Lu2Zr2Se7 (space group Fd-3m, No. 227) | HSE | computed band gap: 0.78 eV
CuAl2(101) on top of AlN(10-10) | r2SCAN+rVV10 | shortest distance across: 1.90 Å | interface dipole: 0.881 eV
Sc4C2TeSe (space group P-6m2) | r²SCAN | shear modulus: 76.8 GPa | Young's modulus: 188 GPa | Poisson ratio: 0.23 | density: 4.93 g/cm³ | hydrostatic bulk modulus: 115 GPa | universal anisotropy index: 0.01
V2CrZn (space group P4/mmm) | r²SCAN | bulk modulus: 169 GPa
K2RhCl6 (space group Fm-3m, No. 225) | r2SCAN+rVV10 | magnetisation: 0.053 T | spin polarisation at Fermi level: -100 %
In2Ga2N3As (space group Pmm2, No. 25), biaxial ε∥ = +1.2%, (010) plane | PET-OMAD-S (machine-learned potential) | lowest optical phonon at the zone centre (negative if imaginary): 53.12 cm⁻¹
Y(HCO2)3 (space group R3m, No. 160) | r2SCAN shifted to the HSE06 gap | refractive index at long wavelengths: 1.71 | electronic permittivity: 2.92 | refractive index at 589 nm: 1.73 | birefringence at long wavelengths: 0.020 | birefringence at 589 nm: 0.024 | Abbe number: 53
Na2SrCeS4 (space group P2/m, No. 10) | r²SCAN | r2SCAN gap without the coupling: 1.16 eV
Y2O3, Si migration by the interstitial mechanism, bixbyite, charge +4 | CCSD(T) embedded in RPA+ (remark: this method missed its lab check) | migration barrier (in all three dimensions): 3.09 eV
CsBiGeS4 (space group P21/c, No. 14) | B3LYP | volume: 33.8 Å³/atom; vs lab value: volume 28.72 Å³/atom (153 K, diffraction)
NbCoGe (space group P4/nmm, No. 129) | MACE-MPA-0 (machine-learned potential) | lowest optical phonon at the zone centre (negative if imaginary): 84.79 cm⁻¹
YLuCl2Br4 (space group C2) | HSE06+BSE (remark: doubtful) | binding energy of the lowest direct exciton: 1.216 eV | energy of the lowest bright exciton: 4.357 eV | refractive index at 589 nm with excitons: 1.955
La2ScAu2 (space group P4/mbm) | r²SCAN | quadrupole coupling size (Sc): 5.60 MHz | highest NQR line (Sc): 1.20 MHz
HfS2 (space group R-3m, No. 166), Nb_Hf defect | r2SCAN+rVV10 with HSE06 band edges | zero phonon line (hole capture at charge 0): 1.06 eV | relaxation energy (hole capture at charge 0): 0.30 eV | mean phonon energy (hole capture at charge 0): 32 meV | lower bound on the Huang Rhys factor (hole capture at charge 0): 9.5 | classical barrier to nonradiative capture (hole capture at charge 0): 0.46 eV | emission peak if radiative (hole capture at charge 0): 0.75 eV
Cd2SiO4 (space group I-42d) | r²SCAN | lowest optical phonon at the zone centre (negative if imaginary): 68.11 cm⁻¹
MgCrO4·5H2O (space group P-1, No. 2) | r2SCAN+rVV10 | mean electron effective mass: 24.00 m_e
RuPtCuAl (space group Pmmm, No. 47) | r²SCAN | volume: 13.3 Å³/atom
Cs2Pt3S4 (space group Fmmm, No. 69) | r2SCAN+SOC | undoped conductivity over relaxation time (a, 900 K): 0.00029 ×10¹⁸ per Ω m s | undoped conductivity over relaxation time (b, 900 K): 0.00022 ×10¹⁸ per Ω m s | undoped conductivity over relaxation time (c, 900 K): 0.00011 ×10¹⁸ per Ω m s
a-WO3, Ce_W defect, mean value for the sites sampled | HSE (remark: this method failed its lab check; a learned potential made the glass) | transition level above valence band (0/-1): 2.36 eV | transition level below conduction band (0/-1): 1.41 eV | transition level above valence band (-1/-2): 1.29 eV | transition level below conduction band (-1/-2): 2.47 eV | transition level above valence band (-2/-3): 3.04 eV | transition level below conduction band (-2/-3): 0.73 eV
Al2GeO4(OH)2 (space group C2/c) | r²SCAN | vibrational free energy (50 K): 128 meV/atom | vibrational free energy (100 K): 127 meV/atom | vibrational free energy (200 K): 123 meV/atom | vibrational free energy (298 K): 114 meV/atom | vibrational free energy (600 K): 57 meV/atom | vibrational free energy (1000 K): -68 meV/atom
TiAl7 (space group C2/m) | r²SCAN | density of states within about 0.4 eV of the Fermi level: 0.463 states/eV per atom
NaGaO2 (space group Pna21) | r²SCAN (remark: signs depend on the cell's orientation) | ions' part of the Pockels coefficient (r33): 0.77 pm/V | ions' part of the Pockels coefficient (r23): -0.35 pm/V | ions' part of the Pockels coefficient (r42): -0.34 pm/V | ions' part of the Pockels coefficient (r51): -0.29 pm/V | ions' part of the Pockels coefficient (r13): -0.15 pm/V
Ba2LaSbO6 (space group R-3, No. 148), Si_Sb defect | r2SCAN with HSE06 band edges | zero phonon line (electron capture at charge 0): 4.26 eV | relaxation energy (electron capture at charge 0): 1.25 eV | mean phonon energy (electron capture at charge 0): 60 meV | lower bound on the Huang Rhys factor (electron capture at charge 0): 20.8 | classical barrier to nonradiative capture (electron capture at charge 0): 1.81 eV | emission peak if radiative (electron capture at charge 0): 3.01 eV
Rb2Mg3ScF12 (space group R-3m, No. 166) | r²SCAN | states at the Fermi level per eV per atom of its element (Sc 3d): 0.010 | states at the Fermi level per eV per atom of its element (F 2p): 0.70